Simulation summary

Y2Ni4AlGe3 (space group P-4m2), -3% uniaxial strain along [100] by DFT-HSE06 -> atomic volume 16 Å³/atom
rhombohedral COS (space group No. 160), at 8 GPa by HSE06+D3 -> atomic volume 15 Å³/atom
tetragonal ZrAu<sub>2</sub> (space group No. 139) by WC -> atomic volume 18 Å³/atom
rhombohedral Bi<sub>3</sub>InTe<sub>6</sub> (space group No. 160) by r2SCAN+rVV10 -> atomic volume 34 Å³/atom
B2PAs (space group P-4m2), at 4 GPa by DFT-HSE06 -> atomic volume 12 Å³/atom
tetragonal Pb<sub>2</sub>CaNAs (space group No. 123) by PET-OMat-S (machine-learned potential) -> atomic volume 24 Å³/atom
tetragonal BaCuAsF (space group No. 129) by r2SCAN+D3(BJ)-ATM -> atomic volume 20 Å³/atom
Tl2ScF5 (space group C2/c) by DFT-r2SCAN -> atomic volume 18 Å³/atom
CuTaO3 (space group R-3c) by r2SCAN+U+rVV10 -> atomic volume 11 Å³/atom
D019 MoIr<sub>3</sub>, -1.5% uniaxial strain along [1-100] by DFT-r2SCAN -> atomic volume 14 Å³/atom [lab value: unstrained MoIr3 (P63/mmc): volume 14.29 Å³/atom (diffraction)]
monoclinic SbAs<sub>3</sub>Te<sub>6</sub> (space group No. 11) by r2SCAN+D4 -> atomic volume 32 Å³/atom
monoclinic VNbCN (space group No. 12), at 6 GPa by DFT-r2SCAN -> atomic volume 10 Å³/atom
tetragonal YNi<sub>2</sub>Si<sub>2</sub> (space group No. 139), +2% biaxial strain in the (110) plane by DFT (LDA) -> atomic volume 14 Å³/atom [lab value: unstrained YNi2Si2 (I4/mmm): volume 14.97 Å³/atom (diffraction)]
tetragonal BaSnN<sub>2</sub> (space group No. 129) by DFT-HSE06 -> atomic volume 18 Å³/atom
orthorhombic SnSO<sub>4</sub> (space group No. 62) by r2SCAN+rVV10 -> atomic volume 14 Å³/atom [lab value: volume 13.87 Å³/atom (diffraction)]
Rb2TlMoBr6 (space group Pmmn) by r2SCAN+U+rVV10 -> atomic volume 37 Å³/atom